Simulation summary

At the DFT (r2SCAN) level, P6 Sc8 Ti1 (space group R-3) (at 1.5 GPa) shows an elastic constant C33 of 94.57 GPa, an elastic constant C44 of 61.64 GPa, a Poisson's ratio (Hill average) of 0.248, a longitudinal speed of sound in a polycrystal of 6.567 km/s, a transverse speed of sound in a polycrystal of 3.804 km/s and an elastic Debye temperature of 464.7 K.
According to DFT (r2SCAN), Co1 Ni1 (space group I4_1/amd) has a largest atomic moment of 1.99 μB, a magnetisation of 1.40 T, a size of the spin polarisation at Fermi level of 65 % and a lead of parallel spins over the best other order of 142 meV per magnetic atom. Experiment gives Co1 Ni1 (alloy, Fm-3m) an ordered moment of 1.8 μB (for Co, neutron diffuse scattering) and a saturation moment per atom of 1.235 μB (magnetic induction).